VFe2Pt8 (space group C2/m) was studied in r2SCAN + SOC, where its magnetocrystalline anisotropy coefficient equals 3.29 MJ/m³, its MAE equals 1.1 meV per magnetic atom, its magnetic hardness parameter equals 4.26, its upper bound on (BH)_max equals 45 kJ/m³ and its magnetization due to electron spin equals 0.48 T.
AlSc (space group No. 55) was studied in r2SCAN, where its lightness in the CIE L*a*b* color space equals 79, its a* coordinate in CIELAB color space equals 1, its b* value equals 0.00 and its CIE 1976 a,b chroma equals 1.
Within r2SCAN+U, bismuth nickel manganese oxide (Bi2NiMnO6) (space group No. 15) (at 600 K) is found to have a size of cubic forces relative to harmonic forces in per cent for classical thermal motion of 21, a percent of heat-carrying phonon scattering due to four-phonon processes of 22 and a coherences' conductivity κ_C as a percentage of total lattice thermal conductivity of 43.
Li2MgZnP2 (space group I-42d) was studied in r2SCAN+rVV10, where its bulk modulus B equals 64 GPa.
A vacant P site in ScSr3P3 (space group No. 14) (site 4e at 0.38 0.08 0.66) was studied in r2SCAN+rVV10 with HSE06 band edges, where its number of unpaired electrons in the +3 charge state equals 0.00, its number of unpaired electrons in the +2 charge state equals 1, its number of unpaired electrons in the +1 charge state equals 0.00 and its number of unpaired electrons in the 0 charge state equals 1.
CoYGe2 (space group No. 63) was studied in PBEsol+DMFT at 600 K with a fixed double counting, where its smaller of the magnetic-ion shares of the valence and conduction band edge states in DMFT, taken as 0 when no gap exists or a wide band sets it equals 0.00 %.
Within r2SCAN+rVV10 with HSE06 band edges, Ag on Ba's site in BaYAgSe3 (space group Cmcm) (in the growth that favours it most) is found to have a ΔH_f (E_F = E_VBM + E_g/2) of 0.47 eV.
stannite Cu2CdGeSe4 (space group I-42m) (+0.8% uniaxial strain along [100]) was studied in r2SCAN+D3(BJ)-ATM, where its calculated smallest direct gap equals 0.178 eV. As measured, unstrained Cu2CdGeSe4 (I-42m) has a band gap of 1.29 eV (300 K).
Within HSE06 + SOC, hole carriers in cesium metaborate (CsBO2) (space group No. 167) (remark: The holes are so heavy that they may hop rather than move in bands, which the calculation assumes) is found to have a peak τ-scaled power factor σS²/τ at 300 K of 5.6 ×10¹⁰ W/(m K² s), a peak τ-scaled power factor σS²/τ at 600 K of 4.1 ×10¹⁰ W/(m K² s) and a peak τ-scaled power factor σS²/τ at 900 K of 3.0 ×10¹⁰ W/(m K² s).
Zn4Ir (space group No. 229) was studied in r2SCAN, where its iridium electric field gradient (V_zz) equals 0.00 ×10²¹ V/m², its zinc electric field gradient (V_zz) equals -14.3 ×10²¹ V/m², its Zn quadrupolar asymmetry parameter η_Q equals 0.00, its magnitude of C_Q(Zn) equals 42.1 MHz and its highest Zn NQR frequency equals 12.6 MHz.
ordered Sn0.5Si0.25Ge0.25N (space group No. 8) was studied in r2SCAN, where its directional harmonic mean hole mass ⟨1/m_h*⟩⁻¹ equals 0.613 m0, its max. Γ phonon freq. (computed cell) equals 878.4 cm⁻¹ and its ΔH_mix relative to SnGeN2 (Ima2) and SnSiN2 (Ima2) equals 1.245 meV atom⁻¹.
Within HSE06, CaRbCsClI3 (space group No. 44) is found to have a calculated electronic band gap of 4.99 eV.
Within r2SCAN, MgAg2SiS4 (space group No. 121) is found to have a root mean square atomic displacement (S, ∥ c, 298 K) of 0.119 Å and a u_rms,⊥c(S, 298 K) of 0.120 Å.
Within r2SCAN, ordered GaAs0.25P0.75 (space group No. 215) is found to have an α_V/3 at 100 K of 1.8 ppm/K, an α_V/3 at 200 K of 4.6 ppm/K, an α_V/3 at 300 K of 5.6 ppm/K, an α_V/3 at 400 K of 6.1 ppm/K, an α_V/3 at 500 K of 6.3 ppm/K and an α_V/3 at 700 K of 6.5 ppm/K.
tritin octafluoride (Sn3F8) (space group No. 14) was studied in HSE06, where its calculated electronic band gap equals 4.46 eV.
Within r2SCAN, a (111)-oriented Hg2GeO4 surface (space group No. 70) (outermost layer Hg, subsurface O) is found to have an outward relaxation of surface Hg atoms relative to the slab center of -1.09 Å.
scheelite-type silver pertechnetate (space group No. 88) was studied in r2SCAN, where its shear modulus G equals 13.5 GPa, its elastic modulus equals 37.2 GPa, its Poisson coefficient equals 0.38, its ρ equals 5.52 g/cm3, its bulk modulus under hydrostatic loading equals 49.7 GPa and its Ranganathan–Ostoja-Starzewski anisotropy index equals 0.22.
AuPd8Y3 (space group No. 160) was studied in r2SCAN, where its average Y Bader charge equals 1.77 e, its average Pd Bader charge equals -0.59 e and its average Au Bader charge equals -0.62 e.
ordered In0.4Ga0.6P (space group No. 8) was studied in HSE06 (remark: doubtful: the k-mesh, or the interpolation on it, may be too coarse), where its calculated smallest direct gap equals 2.048 eV. When In0.4Ga0.6P (alloy, F-43m) is measured, the optical gap is 1.85 eV (continuous film 3-3.5 nm thick on GaP(111), ion-implanted and annealed, light absorption edge extrapolation).
Within r2SCAN+rVV10, HoLiGe2Te4 (space group No. 55) is found to have a heat of formation of -0.77 eV per atom.
Ga2In2YP5 (space group No. 71) was studied in MACE-MPA-0 (machine-learned potential), where its V/N equals 19.8 Å^3/atom.
AgCdAlTe3 (space group Cm) (wavelength: 540, thickness: 2000, diameter: 50, bias: 3, gap: HSE06, bands: semilocal) was studied in AMSET (on r2SCAN's bands), where its μ_e in the photodiode equals 486.7 cm²/(V s) and its hole drift mobility in the photodiode equals 61.6 cm²/(V s).
Within MACE-MPA-0 (machine-learned potential), HfZn2O4 (space group No. 65) is found to have a heat of formation of -2.40 eV per atom.
Within r2SCAN+rVV10, NbLi2RbS4 (space group No. 121) is found to have a minimum Nb–S interatomic distance of 2.28 Å, a minimum Li–S interatomic distance of 2.57 Å and a minimum Rb–S interatomic distance of 3.22 Å.
NpSr2K3O6 (space group No. 12) was studied in r2SCAN, where its energy above the hull (EAH) equals 0.0 meV atom⁻¹, its E_coh equals 4.97 eV per atom, its ρ equals 4.94 g/cm3 and its formation enthalpy with spin-orbit coupling equals -2.687 eV per atom.
Within r2SCAN, a (10-10)-oriented ZnV4GeC2 surface (space group No. 187) (outermost layer Zn (out of V2Zn), subsurface 2 V (out of V2Ge) and 2 C) is found to have a work function Φ of 4.13 eV.
CaCu2GeS4 (space group I-42m) was studied in r2SCANh, where its calculated smallest direct band-gap energy E_g,dir equals 2.45 eV, its calculated electronic band gap E_g with SOC included equals 2.35 eV, its ρ equals 3.74 g/cm3 and its ΔE vs. competing phases equals 48 meV atom⁻¹.
C20H36Cl2CuN12O8 (space group No. 2) was studied in r2SCAN+rVV10, where its local magnetic moment on Cu equals 0.62 μ_B.
Fe3MnLa2As4 (space group No. 115) was studied in SevenNet-0 (machine-learned potential) (remark: not the ground state), where its frequency of the lowest Γ-point optical mode (negative values denote imaginary frequencies) equals 49.25 cm⁻¹.
Within r2SCAN, SnTa3 (space group No. 123) is found to have a volume-normalized absorption cross section of a small nanosphere in water (400–700 nm) of 11 μm²/μm³ and a volume-normalized absorption cross section of a small nanosphere in water (700–1350 nm) of 4.1 μm²/μm³.
C13H16N2O6S (space group No. 1) was studied in r2SCAN+rVV10, where its hole effective mass m_h* at 10° to the [01−1] axis equals 20 m0 and its m_h* (15° from a) equals 44 m0.
Within r2SCAN, Al2AuAgO4 (space group No. 187) is found to have an average phonon frequency of the Ag atoms of 138 cm⁻¹, an average phonon frequency of the Au atoms of 116 cm⁻¹, an average phonon frequency of the Al atoms of 413 cm⁻¹ and an average phonon frequency of the O atoms of 502 cm⁻¹.